Calculated properties

With rev-vdW-DF2, we obtain for LiNb₂O₄H (R3̄m) a density ρ of 5.67 g/cc and an energy relative to the most stable decomposition products of 14 meV atom⁻¹.

Calculations on Lu₂ThS₄ (P2/m) with DFT-r2SCAN yield a modulus of rigidity (G) of 44 GPa and a tensile modulus of 111 GPa.

With DFT-PBEsol, we obtain for zinc-blende ZnSe (F-43m) (at 2 GPa) a bulk modulus B of 75 GPa. Experimentally, ZnSe (F-43m) at ambient pressure has a bulk modulus of 62.4 GPa.

With HSE06@PBE, we obtain for Mg₂ZnS₃(112̄0) surface (P3̄m1) (5.4 Å thick film) (remark: doubtful: the step to a band edge, which was taken from another method's bands, may not hold here) a calculated VBM–CBM gap of 1.3 eV.

Calculations on TaWNb2 (F-43m) with DFT-PBE yield a mean atomic volume of 18 Å³ per atom.

With r2SCAN+U+rVV10, we obtain for K3FeCl5 (C2/c) a density ρ of 2.57 g/cc and an energy relative to the most stable decomposition products of 64 meV atom⁻¹.

Calculations on NaTaN₂ (R3̄m) ((112̄0) plane strained biaxially by -1.6%) with DFT-PBEsol (remark: doubtful) yield an electron band mass of 0.57 m0.

Calculations on AlGe14VO32 (Cmmm) with r2SCAN+rVV10 yield a total magnetic moment per atom of 0.0 μB/atom.

Calculations on alpha-NaOH (Cmcm) with DFT-HSE06 yield a calculated VBM–CBM gap of 5.0 eV.

Calculations on LiMn₃Te₄ (P3̄m1) with DFT-r2SCAN yield a maximum local magnetic moment of 4.33 μB, a magnetisation μ_0M of 0.25 T, a Fermi-level spin polarization magnitude of 69 % and an energy gain of the FM state over the most stable alternative spin configuration of -24 meV per magnetic atom.

With VASP (PBE+U), we obtain for Cd in 250 nm of Ga14In22N36, doped to 1e17 cm⁻³ a solar cell efficiency of 15.0 %.

Calculations on L12 Ni₃Ge (Pm3̄m) (under uniaxial strain of +1.6% in the [111] direction) with DFT (LDA) yield an avg. Fermi velocity v_F of 1.631 10⁵ m/s.

With GFN1-xTB (tight binding), we obtain for wurtzite boron phosphide (+3% uniaxial deformation along [0001], cell otherwise fixed) an E(ε) − E(0) of 13.17 meV atom⁻¹ and a uniaxial stress (tension positive) of 11.34 GPa.

With r2SCAN+rVV10, we obtain for zircon-type yttrium arsenate a ΔH_f of -2.7 eV per atom.

Calculations on potassium hexachlorotantalate(V) (P312) with DFT-r2SCAN yield a ΔH_f of -1.8 eV per atom.

With PBE0, we obtain for B1 calcium telluride a calculated E_g (direct) of 4.181 eV.